Computed values

Compound	Space group	Case	Method	Remark	Result	measured
O in 2 µm of silicon, doped to 8e15 cm⁻³	-	-	VASP (PBE, one k-point)	-	first defect level above the valence band maximum 0.726 eV; energy distance from the last level up to the conduction band 0.429 eV; log10 of the dark current density -17.4 A/cm²	-
orthorhombic GdPt2	Imma	-	r2SCAN	-	atomic volume 20.4 Å3/atom	GdPt2 (Fd-3m): volume 18.54 Å³/atom (diffraction)
monoclinic BaSe2	C2/c	-	r²SCAN+rVV10	-	density 4.96 g/cc; decomposition energy ΔE_d (compound minus competing phases) 11 meV atom⁻¹; cohesive energy per atom 4.18 eV atom⁻¹	density 4.94 g/cm³ (ThC2 type, X-ray diffraction)
NaYSe2	R-3m	-0.8% biaxial strain in the (0001) plane	PBEsol	-	lattice parameter a 4.053 Å; unit cell dimension c 20.82 Å; density 4.538 g/cc; mean nearest-neighbor separation 2.876 Å; shortest Se–neighbor distance in the first coordination shell 2.837 Å; largest Se–ligand distance in the first coordination shell 2.993 Å	unstrained NaYSe2 (α-NaFeO2 type, R-3m): a = 4.118, c = 20.82 Å (hexagonal axes)
SnGe3	R3m	P substituting for Ge (next to 1 Ge and 3 Sn), 1 in 21	PET-OMat-S (machine-learned potential)	-	substitutional energy -0.18 eV	-
orthorhombic B2CrRe3	Cmmm	-	r2SCAN	-	density 15.75 g/cc; cohesive energy per atom 6.69 eV atom⁻¹; DOS at E_F 0.45 per eV per atom	-
NaCl-type TeZn	-	-	PW91	-	density of electronic states g(E) within roughly 0.2 eV on either side of the Fermi level 0.485 states/eV per atom; average electron speed at the Fermi level 6.640 10⁵ m/s	-
O3-type FeNaO2	-	-	r2SCAN	-	density 4.37 g/cc; cohesive energy per atom 4.60 eV atom⁻¹	FeNaO2 (phase not stated): density 4.05 g/cm³
orthorhombic Al7N9Si2	Pnma	-	r2SCAN	-	density 3.20 g/cc; cohesive energy per atom 5.76 eV atom⁻¹	-
orthorhombic BrCu3I2	Imm2	-	PBE	-	wavenumber of the lowest-lying optical phonon at the Brillouin zone centre (negative if imaginary) 42.20 cm-1	-
tetragonal C2HgN2	I-42d	-	r²SCAN+rVV10	without LO-TO splitting	top zone-centre optical mode 2259 cm-1	highest zone-centre phonon 2194 cm⁻¹ (infrared spectroscopy)
fluorite-type AuIn2	-	+3% biaxial strain in the (111) plane	PBEsol	without LO-TO splitting	top zone-centre optical mode 122 cm-1	-